Simulation summary

| formula | space group | case | functional | remark | result | measured |
|---|---|---|---|---|---|---|
| TaGaBa2O6 | Fm-3m, no. 225 | - | SCAN | - | computed bandgap energy 4.42 eV | - |
| CoNb | P4/mmm, no. 123 | - | PBEsol | - | V/N 13.6 A^3/atom | - |
| Ba4BiP | P4/mmm | - | r2SCAN+rVV10 | - | Fermi-level density of states 0.49 per eV per atom | - |
| W6BeO12 | R-3, no. 148 | - | r2SCAN | - | a-axis lattice thermal conductivity at 300 K (r2SCAN, phonon BTE) 15.75 W/m-K; b-axis κ_l at T = 300 K obtained by solving the BTE with the r²SCAN functional 15.75 W/m-K; lattice thermal conductivity along [001] at 300 K obtained by solving the BTE with r2SCAN force constants 17.48 W/m-K; thermal-conductivity-weighted median phonon mean free path at 300 K from r2SCAN BTE calculations 273.5 nm; directionally averaged lattice thermal conductivity κ_l at 300 K for a monoisotopic composition (Peierls–Boltzmann equation, r2SCAN) 16.41 W/m-K; τ_4ph⁻¹/τ_tot⁻¹ for heat-carrying modes (r2SCAN-BTE, T = 300 K) 2.5 % | - |
| a-Hf0.4Ta0.23Te0.37O2.115 | - | - | r2SCAN+rVV10 | a learned potential made the glass | minimum thermal conductivity at 300 K (Cahill-Pohl model) 0.74 W/m-K; Cahill-Pohl lower limit to the thermal conductivity at high T 0.79 W/m-K; longitudinal wave velocity 3.91 km/s; transverse sound velocity v_t 2.19 km/s | - |
| NbSrF7 | P2_1/m, no. 11 | - | HSE06 | - | computed minimum direct energy gap 6.96 eV; computed band gap in the presence of spin-orbit coupling 6.88 eV | - |
| Cr2MnAl | P4mm | - | r2SCAN | - | ΔE_f -0.09 eV per atom | - |
| Al4Ga2AgLa | P4/mmm, no. 123 | - | r2SCAN | - | shear modulus G 44.4 GPa; Young's modulus (Y) 113 GPa; lateral contraction ratio ν 0.27; density 5.23 g/cm3; modulus of hydrostatic compression 81.9 GPa; elastic anisotropy (universal index) 0.44 | - |
| Al3Zn4Ca2 | Cmce, no. 64 | - | r2SCAN | - | C_abs/V of a small sphere in water (400–700 nm) 15 μm²/μm³; C_abs/V of a small sphere in water (700–1350 nm) 3.0 μm²/μm³ | - |
| Tl4Rb2O7 | P-31m, no. 162 | - | r2SCAN | - | O 2p orbital occupancy per atom 5.0; band center ε_2p − E_VBM of occupied O states -1.63 eV | - |
| AlInF4 | C2/c, no. 15 | - | r2SCAN | - | bandgap pressure coefficient α_P -88.2 meV/GPa; computed band gap volume deformation potential 4.15 eV; computed rate of change of the minimum vertical gap with the natural logarithm of volume 5.24 eV; modulus of hydrostatic compression 47.1 GPa | - |
| (11-3) Nb8Hf surface | C2/m, no. 12 | top layer Nb8Hf, then Nb8Hf | r2SCAN | - | work function 4.53 eV | - |
| MoZn3 | P63/mmc | - | r2SCAN | - | color coordinate L* 75; color coordinate a* 1; CIELAB b* (+ yellow, − blue) 1; colour coordinate C* (CIELAB) 2 | - |
| ScCo3B2 | P6/mmm | - | r2SCAN | - | lattice parameter a 4.886 Å; c-axis lattice parameter 2.913 Å | a = 4.864, c = 2.997 Å (diffraction) |
| Ru3Ta | C2/m, no. 12 | neutral vacancy on the ruthenium sublattice (VRu) (site 3 of 3), 32-atom supercell | r2SCAN | - | mean radial displacement of the defect's first coordination shell (positive outward) -0.018 Å; max. displacement of host atoms 0.096 Å | - |
| Zn4Se2STe | Pm, no. 6 | - | rVV10+U | - | V/N 24.0 A^3/atom | - |
| monolayer ZrS2 on Co(0001) | - | - | r2SCAN+rVV10 | - | ideal work of separation (unrelaxed) 1.42 J/m2; interfacial spacing 2.01 Å; contact work function 5.12 eV; E_vac(with sheet) − E_vac(without sheet) 0.0802 eV | - |
| CoCd | P6/mmm | spins up-up-down | PBEsol | - | largest local spin magnetic moment μ_spin 0.814 μ_B | - |
| Lu2Mg3O6 | C2/m | - | PBE0 | - | ΔE_f -3.07 eV per atom | - |
| Zn7CdSe8 | F-43m, no. 216 | cadmium-site indium (InCd), defect formation energy minimized over growth conditions | r2SCAN with HSE06 band edges | further charges may be stable | defect formation energy of the +1 charge state for E_F at the valence band edge -1.35 eV; defect formation energy of the 0 charge state for E_F at the valence band edge 0.84 eV | - |
| AlNiNaF6 | P4_2nm, no. 102 | - | HSE06 | - | max abs(m) in Ni atomic spheres 1.78 μ_B | - |
| Ga3AlP4 | I-42m | - | r2SCAN | - | bulk modulus B_0 89 GPa | - |
| CaNi0.5Co1.5Ge2 | I4/mmm | random alloy | r2SCAN | - | alloy mixing energy E_mix 2.1 meV atom⁻¹; enthalpic interaction parameter 0.027 eV per shared site; density 6.22 g/cm3; volume expansion relative to Vegard's rule 0.6 % | - |
| V2NbTe6 | C2/m, no. 12 | - | r2SCAN+rVV10 | - | E_exfol 25.1 meV/Å²; exfoliation energy without dispersion correction 7.63 meV/Å² | - |